When DyNiAl (P-62m, #189) is calculated with DFT (r2SCAN), the E above hull is 7 meV per atom, the total DOS at the Fermi energy is 0.78 per eV per atom, the bare Sommerfeld coefficient is 5.49 mJ/(mol K²) and the mass per unit volume is 7.72 g/cm3.

We ran DFT (r2SCAN) on YPd2Ga (Pnma, #62) and found that its S_vib at 50 K is 20.4 J/(mol K), its S_vib at 100 K is 60.0 J/(mol K), its S_vib at 200 K is 118.4 J/(mol K), its S_vib at 298 K is 156.0 J/(mol K), its S_vib at 600 K is 224.4 J/(mol K) and its S_vib at 1000 K is 274.8 J/(mol K).

When BaTb2NiO5 (Immm) is calculated with r2SCAN+U, the S_vib at 50 K is 19.8 J/(mol K), the S_vib at 100 K is 66.6 J/(mol K), the S_vib at 200 K is 156.6 J/(mol K), the S_vib at 298 K is 226.8 J/(mol K), the S_vib at 600 K is 369.0 J/(mol K) and the S_vib at 1000 K is 479.7 J/(mol K).

We ran DFT (r2SCAN) on HfPdGa2 (Pnma) and found that its E above hull is 0.0 meV per atom, its cohesive energy is 4.68 eV/atom, its total DOS at the Fermi energy is 0.15 per eV per atom, its bare Sommerfeld coefficient is 1.40 mJ/(mol K²), its mass per unit volume is 10.76 g/cm3 and its formation energy with SOC is -0.643 eV/atom.

We ran PBEsol+DMFT on NbCoP (Pnma, #62) and found that its electronic specific heat coefficient C_el/T is 6.852 mJ/(mol K²).

When BaMn3As3 (0001) (P63/m, #176) (10.2 Å thick) is calculated with PBEsol+DMFT, the electronic specific heat coefficient C_el/T is 65.093 mJ/(mol K²).

We ran DFT (r2SCAN) on CaWO4 (P2/c, #13) and found that its S_vib at 50 K is 10.2 J/(mol K), its S_vib at 100 K is 33.0 J/(mol K), its S_vib at 200 K is 81.0 J/(mol K), its S_vib at 298 K is 121.2 J/(mol K), its S_vib at 600 K is 208.8 J/(mol K) and its S_vib at 1000 K is 281.4 J/(mol K). Experimentally, CaWO4 (I41/a) has a standard entropy of 126.4 J/(mol K) (298.15 K, evaluated compilation).

We ran r2SCAN+rVV10 on amorphous Si58Ge30Zr12 oxide (remark: a learned potential made the glass; the cells have voids) and found that its lattice vibrational entropy at room temperature is 2.00 k_B per atom and its ZPVE is 92.5 meV per atom.

We ran r2SCAN+DMFT at 600 K with a fixed double counting on TiFeAl (Imma, #74) (double counting: fixed, bands: r2scan, kelvin: 600) and found that its magnetic-ion contribution to the states at the poorer edge of the DMFT gap (0 if there is no gap or a wide band sets it) is 0.00 % and its electronic heat capacity coefficient by DMFT is 16.2 mJ/(mol K²).

When ZnMo2O4 (Fd-3m, #227) is calculated with r2SCAN+U, the S_vib at 50 K is 7.7 J/(mol K), the S_vib at 100 K is 30.8 J/(mol K), the S_vib at 200 K is 84.7 J/(mol K), the S_vib at 298 K is 133.0 J/(mol K), the S_vib at 600 K is 238.7 J/(mol K) and the S_vib at 1000 K is 323.4 J/(mol K).

We ran r2SCAN, quasi-harmonic to first order, at constant pressure, with the electrons' part, if any on CaAs2O6 (P-31m, #162) and found that its heat capacity at constant pressure at room temperature (r2SCAN) is 156.6 J/(mol K).

We ran DFT (r2SCAN) on FeNi3Pt4 (I4/mmm, #139) and found that its E above hull is 0.0 meV per atom, its cohesive energy is 5.39 eV/atom, its total DOS at the Fermi energy is 0.87 per eV per atom, its bare Sommerfeld coefficient is 16.40 mJ/(mol K²), its mass per unit volume is 15.79 g/cm3 and its formation energy with SOC is -0.208 eV/atom.

When CrMnSi2 (P21, #4) is calculated with r2SCAN, quasi-harmonic to first order, at constant pressure, with the electrons' part, if any, the heat capacity at constant pressure at room temperature (r2SCAN) is 86.4 J/(mol K).

When Mg4NiRh (I422, #97) is calculated with DFT (r2SCAN), the E above hull is 16 meV per atom, the cohesive energy is 3.08 eV/atom, the total DOS at the Fermi energy is 0.38 per eV per atom, the bare Sommerfeld coefficient is 5.34 mJ/(mol K²) and the mass per unit volume is 4.07 g/cm3.

When CaPdO3 (Cmcm, #63) is calculated with first-order quasi-harmonic phonons in HSE06 (with r2SCAN's k-mesh correction), the HSE06 direction-averaged linear CTE at room temperature is 8.0 10⁻⁶/K, the average linear CTE (300–1000 K, HSE06) is 9.6 10⁻⁶/K, the thermodynamic Grüneisen parameter at room temperature calculated with the HSE06 hybrid functional is 1.35, the HSE06 thermal pressure coefficient at room temperature is 3.75 MPa/K, the Reuss bound on the bulk modulus at room temperature calculated with the HSE06 hybrid functional is 153.4 GPa and the constant-pressure heat capacity C_p at room temperature (HSE06) is 94.5 J/(mol K).

We ran DFT (r2SCAN) on Ti3InO (Cmcm, #63) and found that its constant-volume heat capacity (Cv, 50 K) is 18.5 J/(mol K), its constant-volume heat capacity (Cv, 100 K) is 55.5 J/(mol K), its constant-volume heat capacity (Cv, 200 K) is 94.0 J/(mol K), its constant-volume heat capacity (Cv, 298 K) is 108.0 J/(mol K), its constant-volume heat capacity (Cv, 600 K) is 120.0 J/(mol K) and its constant-volume heat capacity (Cv, 1000 K) is 123.0 J/(mol K).

When BaSn (Cmcm, #63) is calculated with DFT (r2SCAN), the E above hull is 0.0 meV per atom, the cohesive energy is 3.50 eV/atom, the total DOS at the Fermi energy is 0.25 per eV per atom, the bare Sommerfeld coefficient is 1.20 mJ/(mol K²), the mass per unit volume is 5.32 g/cm3 and the formation energy with SOC is -0.849 eV/atom.

When La2AsS (R-3m, #166) is calculated with r2SCAN+rVV10, the E above hull is 0.0 meV per atom, the cohesive energy is 5.82 eV/atom, the total DOS at the Fermi energy is 0.36 per eV per atom, the bare Sommerfeld coefficient is 3.44 mJ/(mol K²) and the mass per unit volume is 5.84 g/cm3.

We ran DFT (r2SCAN) on SrIrIn (Pnma, #62) and found that its E above hull is 51 meV per atom, its cohesive energy is 4.22 eV/atom, its total DOS at the Fermi energy is 0.42 per eV per atom, its bare Sommerfeld coefficient is 2.94 mJ/(mol K²), its mass per unit volume is 9.18 g/cm3 and its formation energy with SOC is -0.424 eV/atom.

We ran PBEsol+DMFT on TaW2Mo (Pm) and found that its electronic specific heat coefficient C_el/T is 3.312 mJ/(mol K²).

When V4Cr2Ga3N3 (C2/c, #15) is calculated with DFT (r2SCAN), the E above hull is 57 meV per atom, the cohesive energy is 4.77 eV/atom, the total DOS at the Fermi energy is 0.59 per eV per atom, the bare Sommerfeld coefficient is 16.7 mJ/(mol K²) and the mass per unit volume is 6.63 g/cm3.

We ran DFT (r2SCAN) on LuPd2Si (Pnma, #62) and found that its E above hull is 0.0 meV per atom, its cohesive energy is 5.29 eV/atom, its total DOS at the Fermi energy is 0.30 per eV per atom, its bare Sommerfeld coefficient is 2.84 mJ/(mol K²) and its mass per unit volume is 10.23 g/cm3.

We ran DFT (r2SCAN) on Nb5Mn3 (P4/mmm, #123) and found that its cohesive energy is 5.17 eV/atom, its total DOS at the Fermi energy is 0.46 per eV per atom, its bare Sommerfeld coefficient is 8.64 mJ/(mol K²) and its mass per unit volume is 8.57 g/cm3.

We ran PBEsol+DMFT on SrCoNiP2 (I-4m2) and found that its electronic specific heat coefficient C_el/T is 11.105 mJ/(mol K²).